DFT results

- K₃Ba (space group Fm3̄m): r²SCAN+D4 calculated electronic band gap 0.0 eV
- KLiSe (space group P4/nmm), (110) in-plane biaxial strain of +1.5%: HSE calculated electronic band gap 3.5 eV
- gamma-Li₃N: r²SCAN calculated electronic band gap 4.4 eV [observed: Li3N (hexagonal alpha-Li3N, P6/mmm): band gap 2.18 eV (single crystal, optical measurement)]
- Pd₂SBr₂ (space group I4₁/amd): HSE calculated electronic band gap 2.0 eV
- griceite (LiF), at 3 gigapascals: HSE calculated electronic band gap 12.0 eV [observed: LiF (Fm-3m) at ambient pressure: band gap 13.6 eV (direct, at zone centre)]
- KSrP (space group P6̄2m): HSE calculated electronic band gap 1.5 eV
- Hg₃RhSe₂F₅ (space group C2/m): HSE calculated electronic band gap 2.3 eV
- CaMgTi₂O₆ (space group P4₂mc): r²SCAN calculated electronic band gap 3.0 eV
- NaTa(BO3)2 (space group P-31c): HSE calculated electronic band gap 5.6 eV
- Ca₂CuBe₂As₃ (space group P3m1): r²SCAN+rVV10 calculated electronic band gap 0.0 eV
- Cs₂NaYH₆ (space group Fm3̄m): HSE calculated electronic band gap 3.9 eV
- CsCuS₄ (space group C2/c): HSE calculated electronic band gap 2.3 eV
- SrGaSnH (space group P3m1): GGA-PBEsol (remark: doubtful) calculated electronic band gap 0.4 eV
- RbCaBiF₆ (space group P6̄): HSE calculated electronic band gap 7.0 eV
- B3 BeTe, (001) in-plane biaxial strain of +0.75%: HSE06@PBE calculated electronic band gap 2.5 eV [observed: unstrained BeTe (zinc blende, F-43m): band gap 2.8 eV (300 K, indirect, optical reflection)]
- OsSe2 (space group Pnnm): PBE0 calculated electronic band gap 1.7 eV
- RaBaHf₂O₆ (space group Fm3̄m): HSE calculated electronic band gap 5.2 eV
- NbOBr₂ (space group C2): HSE calculated electronic band gap 1.8 eV
- NiB (space group Pnma): WC calculated electronic band gap 0.0 eV [observed: NiB (Cmcm): band gap 0 eV (metallic, no gap)]
- gamma-VH2 (space group Fm-3m), -1.5% biaxial strain in the (001) plane: GGA-PBEsol calculated electronic band gap 0.0 eV
- zircon-type ScPO₄: HSE calculated electronic band gap 6.8 eV [observed: optical gap 7.5 eV (powder, exciton peak in VUV luminescence excitation spectrum)]
- wurtzite ZnS (space group P63mc), -2% biaxial strain in the (11-20) plane: HSE06@PBE calculated electronic band gap 3.6 eV [observed: unstrained ZnS (P63mc): band gap 3.87 eV]
- ordered ZnS₀.₅Te₀.₅ (space group P3m1): HSE06@PBE calculated electronic band gap 1.1 eV [observed: ZnS0.5Te0.5 (alloy): band gap 2.36 eV]
- Ca2LuI6 (space group P2/m): r²SCAN+rVV10 calculated electronic band gap 0.5 eV
- K2Ge2O5 (space group P-43m): HSE calculated electronic band gap 5.2 eV
- RaBa₂Cl₆ (space group P6̄): r²SCAN0 calculated electronic band gap 6.9 eV
- Pd2Si (space group P63/mmc), at 16 GPa: GGA-PBE calculated electronic band gap 0.0 eV [observed: Pd2Si (P-62m) at ambient pressure: band gap 0 eV (a metal, no gap)]
- ZrSiC2 (space group P3m1), (11-20) surface, 5.0 Å film: DFT-LDA calculated electronic band gap 0.0 eV
- Nb₃ZrN₄ (space group P6̄m2): GGA-PBEsol calculated electronic band gap 0.0 eV
- RbKNb2O6 (space group Amm2): HSE06@PBE calculated electronic band gap 3.5 eV
- GaAl2B2N5 (space group R3m), on the lattice of InAl2B2N5: r²SCANh calculated electronic band gap 3.9 eV
- LiNbO2 (space group P63/mmc), +1.5% biaxial strain in the (0001) plane: LAK calculated electronic band gap 1.8 eV